Computed values

formula & space group & system & observed & functional & remark & result \\
\hline
rhombohedral Na$_{3}$La$_{3}$PaS$_{8}$ & R$\bar{3}$m, rhombohedral & - & - & r2SCAN+rVV10 & - & calculated band gap E$_{g}$ 0.47 eV \\
wolframite-type gallium tantalate & - & Vac$_\text{O}$, 4g site at (0.23, 0.11, 0.92), under growth conditions most favorable to the defect & - & r2SCAN with HSE06 band edges & - & E$_{form}$ (E$_{F}$ at midgap) 0.34 eV \\
Cd5SSe4 & I-4m2 & - & - & GGA-PBEsol & - & lowest q = 0 optical phonon frequency ν$_{opt}$ (minus sign if imaginary) 34.36 cm⁻¹ \\
monoclinic Mg$_{3}$In$_{2}$Cl$_{8}$ & C2/m, monoclinic & - & - & r2SCAN+rVV10 & - & heat of formation -1.82 eV/atom \\
orthorhombic BiSbSe$_{3}$ & Pnma, orthorhombic & - & - & r2SCAN and r2SCAN+rVV10 & - & optical permittivity ε$_{opt}$ 13.7; ionic permittivity 32.8; refractive index 3.71; birefringence magnitude 0.753; sub-gap reflectivity R 0.331; electronic polarizability volume 28.7 Å³ per formula unit \\
Hf2MnCo & Fm-3m & - & - & r²SCAN & - & heat of formation -0.19 eV/atom \\
YSiTe3 & P-31m & at 300 K & - & r2SCAN+rVV10 & - & cubic-to-harmonic force ratio in percent at classical thermal displacements 19; four-phonon scattering as a percentage of all scattering of heat-carrying phonons 8; off-diagonal contribution to lattice thermal conductivity in percent 2 \\
In2CuCrS4 & Amm2 & - & - & LDA & - & DOS within ~0.2 eV of E$_{F}$ 0.310 states/eV per atom; spin polarization P close to the Fermi level 22.59 %; maximum local spin moment 3.417 μ_B \\
orthorhombic ordered K$_{2}$CuAs$_{0.5}$Sb$_{0.5}$ & Amm2, orthorhombic & neutral Vac$_\text{K}$ (site 2 of 2), simulation box of 32 atoms & - & vdW-DF-C09 & doubtful & total spin magnetic moment of the cell 0.005 μ_B; maximum local spin moment 0.001 μ_B \\
orthorhombic V$_{3}$Rh$_{2}$B$_{4}$ & Immm, orthorhombic & - & - & r²SCAN & - & heat of formation -0.66 eV/atom \\
KMnTe2 & I-4m2 & - & - & PET-OMat-S (machine-learned potential) & - & volume per atom 33.3 Å³ per atom \\
B1 barium selenide & - & - & highest zone-centre phonon = 100 cm⁻¹ (infrared reflection TO mode) & revTPSS & without LO-TO splitting & maximum zone-center phonon frequency (no LO-TO splitting) 106 cm⁻¹ \\
triclinic C$_{9}$H$_{10}$N$_{4}$S$_{2}$ & P$\bar{1}$, triclinic & - & - & HSE & - & calculated E$_{g}$^dir 4.24 eV; bandgap calculated with spin–orbit coupling (SOC) 4.21 eV \\
rhombohedral ordered HgTe$_{0.8}$Se$_{0.2}$ & R3m, rhombohedral & - & - & HSE06 + spin-orbit coupling & - & σ$_{aa}$/τ at zero doping and T = 300 K 0.70 ×10¹⁸ per Ω m s; σ$_{aa}$/τ at zero doping and T = 600 K 1.9 ×10¹⁸ per Ω m s; σ$_{aa}$/τ at zero doping and T = 900 K 3.3 ×10¹⁸ per Ω m s \\
Ti4FeNi & P4/mmm & - & - & r²SCAN & - & DOS within ~0.2 eV of E$_{F}$ 0.831 states/eV per atom \\
orthorhombic Ca$_{2}$InPN$_{4}$ & Pmn2$_{1}$, orthorhombic & - & - & HSE & - & calculated E$_{g}$^dir 2.17 eV; calculated density 4.11 g cm⁻³; decomposition energy (negative if stable) 165 meV per atom \\
a-O-Si-N (36.4 at.% Si and 18.2 at.% N, balance O) & - & H$_\text{i}$, mean across sites & - & HSE & this method failed its lab check in oxides; a learned potential made the glass; HSE06 spreads holes too much in silica; the carrier often lies away from the defect & ε(0/+) − E$_{v}$ 3.45 eV; E$_{c}$ − ε(0/+) 2.00 eV; ε(-/0) − E$_{v}$ 2.51 eV; E$_{c}$ − ε(-/0) 2.94 eV \\
hexagonal Ca$_{2}$Mn$_{12}$P$_{7}$ & P$\bar{6}$, hexagonal & - & - & r²SCAN & - & volume per atom 14.5 Å³ per atom \\
monoclinic Rb$_{6}$I$_{2}$BrCl$_{3}$ & C2/m, monoclinic & - & - & r2SCAN+rVV10 & - & energy above the ground-state hull 17 meV per atom; atomization energy per atom 3.13 eV/atom; calculated density 3.29 g cm⁻³; E$_{form}$ (SOC) -2.020 eV/atom \\
Mg3Pd4Sb & R-3m & (0001) surface, slab: large & - & r²SCAN & - & *OH adsorption energy ΔE from r2SCAN -0.54 eV; *OOH adsorption energy ΔE from r2SCAN 2.86 eV; ΔE$_{ad}$(OH) − ΔE$_{ad}$(OOH) from DFT with r²SCAN -3.397 eV \\
orthorhombic Ag$_{5}$Al$_{4}$ & Immm, orthorhombic & +2.4% biaxial (010) strain at constant perpendicular cell length & - & EAM (force field) & - & total energy per atom referenced to zero strain 11.91 meV per atom; direction-averaged in-plane stress σ$_{ip}$ (positive for tension) 4.188 GPa \\
A15 triniobium aluminide & - & - & - & r²SCAN & - & shear elastic modulus 32 GPa; E-modulus 90 GPa \\
rhombohedral Ba$_{2}$PdAu$_{6}$Si & R$\bar{3}$m, rhombohedral & - & - & r²SCAN & - & reflectance at 450 nm 48 %; reflectance at 550 nm 49 %; reflectance at 633 nm 50 %; reflectance at 650 nm 50 % \\
monoclinic Ag$_{2}$RuBr$_{4}$F$_{2}$ & C2/m, monoclinic & - & - & r2SCAN+rVV10 & - & energy above the ground-state hull 71 meV per atom; atomization energy per atom 3.09 eV/atom; calculated density 5.75 g cm⁻³ \\
Mn2ScTaO6 & P21/c & - & - & r2SCAN+U & - & electric field gradient V$_{zz}$ at Mn -3.91 ×10²¹ V/m²; quadrupole asymmetry parameter for manganese 0.13; Mn NQCC (absolute value) 31.2 MHz; position of the highest-frequency peak in the manganese NQR spectrum 9.32 MHz; electric field gradient V$_{zz}$ at Sc 2.14 ×10²¹ V/m²; quadrupole asymmetry parameter for scandium 0.55 \\
rhombohedral CrZr$_{3}$S$_{8}$ & R$\bar{3}$m, rhombohedral & 600 K & - & r2SCAN+rVV10 & - & median free path of the heat carriers 30 nm; thermal-conductivity-weighted median phonon group velocity 3.0 km/s; thermal-conductivity-weighted median phonon lifetime 8.6 ps \\
monoclinic InTaO$_{4}$ (indium tantalate) & C2/c, monoclinic & - & InTaO4 (P2/c): volume = 11.98 Å³/atom (diffraction) & r²SCAN & - & volume per atom 11.7 Å³ per atom \\
Ruddlesden-Popper Sr$_{2}$ZrO$_{4}$ & I4/mmm, tetragonal & electrons in the conduction band & - & r2SCAN + spin-orbit coupling & - & thermopower at 300 K for a doping level of 1e+18 cm⁻³ -521 uV/K; thermopower at 300 K for a doping level of 1e+19 cm⁻³ -324 uV/K; thermopower at 300 K for a doping level of 1e+20 cm⁻³ -134 uV/K; thermopower at 300 K for a doping level of 1e+21 cm⁻³ -18 uV/K \\
cubic TmNiSb(110) on cubic AlP(110) & - & - & - & r2SCAN+rVV10 with HSE06 band edges & 4f levels left out & barrier height for holes going from TmNiSb to AlP 1.41 eV; barrier height for electrons going from AlP to TmNiSb -0.47 eV \\
hexagonal MnWN$_{2}$ & P6$_{3}$/mmc, hexagonal & - & - & HSE & - & calculated band gap E$_{g}$ 1.21 eV \\
trigonal B$_{2}$O$_{3}$(01$\bar{1}$1) covered by rhombohedral KLaS$_{2}$(10$\bar{1}$4) & - & - & - & r2SCAN+rVV10 & - & interface separation energy 0.69 J/m^2; shortest film–substrate distance 1.97 Å; interfacial dipole -1.46 eV \\
rhombohedral RaSn$_{3}$Br$_{8}$ & R$\bar{3}$m, rhombohedral & - & - & r2SCAN+rVV10 & - & energy above the ground-state hull 90 meV per atom; atomization energy per atom 3.16 eV/atom; calculated density 4.75 g cm⁻³; E$_{form}$ (SOC) -1.151 eV/atom \\